compound  space group  system  method  volume [Å³/atom]  experimental value
monoclinic Sc<sub>2</sub>W<sub>3</sub>Ge<sub>4</sub>  No. 14  -  DFT-r2SCAN  16.5  -
orthorhombic MgReN<sub>3</sub>  No. 67  -  DFT-r2SCAN  18.1  -
YPb2SbO6  C2/m  -  DFT-HSE06  14.3  YPb2SbO6 (C2/c): volume = 14.33 Å³/atom (300 K, diffraction)
RuCu5  R32  -  DFT-PBEsol  11.8  -
monoclinic TlBi<sub>4</sub>In<sub>7</sub>S<sub>18</sub>  No. 6  -  HSE06+D3  22.6  -
NaLiCoBr4  I-4  -  r2SCAN+U+rVV10  28.8  -
rhombohedral Y<sub>3</sub>Pd<sub>8</sub>Ag  No. 160  -  DFT-r2SCAN  18.2  -
monoclinic CrSb<sub>2</sub>S<sub>4</sub>Br  No. 12  -  r2SCAN+rVV10  22.8  -
tetragonal W<sub>9</sub>Si<sub>5</sub>  No. 140  -  DFT-r2SCAN  14.4  -
cubic Pt<sub>3</sub>Al  No. 221  -  MEAM (force field)  14.5  -
monoclinic Sr<sub>2</sub>LaYAg<sub>2</sub>Se<sub>6</sub>  No. 8  -  DFT-PBEsol  26.0  -
monoclinic Ag<sub>2</sub>SiS<sub>3</sub>  No. 9  at 6 gigapascals  DFT-PBEsol  18.8  -
monoclinic K<sub>2</sub>CN<sub>2</sub>  No. 12  -  SCAN+rVV10  17.5  -
tetragonal CrRh<sub>4</sub>  No. 87  -3% equibiaxial strain in (001)  MACE-MPA-0 (machine-learned potential)  13.4  -
tetragonal Nb<sub>2</sub>Ti<sub>2</sub>BiSb  No. 107  -  DFT-HSE06  20.4  -
CoMnTe  Cmcm  -  r2SCAN+rVV10  19.0  -
LaAsO4  I41/a  -  r2SCAN+rVV10  13.2  -
tetragonal TiCo<sub>6</sub>Ga  No. 123  -  DFT-r2SCAN  11.6  -
Rb3Mn2Br2Cl5  I4/mmm  -  r2SCAN+U+rVV10  28.4  -
cubic Sn<sub>3</sub>P<sub>4</sub>  No. 215  -  DFT-r2SCAN  25.3  -
tetragonal K<sub>2</sub>ZnTiSe<sub>4</sub>  No. 82  -  r2SCAN+rVV10  29.1  -
monoclinic La<sub>6</sub>Ge<sub>2</sub>SiTe<sub>3</sub>  No. 12  -  r2SCAN+rVV10  32.5  -
Sr2IrO5  Pnma  -  DFT-r2SCAN  13.5  -
CaLa2AlO  P4/mmm  -  DFT-r2SCAN  24.6  -
MgPo  F-43m  -  DFT-HSE06  36.8  -
tetragonal In<sub>7</sub>GaSb<sub>8</sub>  No. 115  -  PET-MAD-S 1.6+D3(BJ) (machine-learned potential)  33.7  -
monoclinic Zn<sub>2</sub>MnS<sub>3</sub>  No. 9  -  DFT-r2SCAN  20.2  -
Cs4CdZnGe2  C2/m  -1.5% biaxial strain in the (001) plane  DFT-r2SCAN  39.7  -
monoclinic TiMo<sub>2</sub>NbC<sub>2</sub>  No. 6  -  DFT-HSE06  12.7  -
tetragonal AgInGeSe<sub>4</sub>  No. 82  ε_[001] = +0.5%, uniaxial  DFT-HSE06  27.0  -
rhombohedral TiSnTaS<sub>6</sub>  No. 146  -  HSE06+D3(BJ)  19.9  -
Mg7Sb10O18Br8  P-1  -  r2SCAN+U+rVV10  18.8  -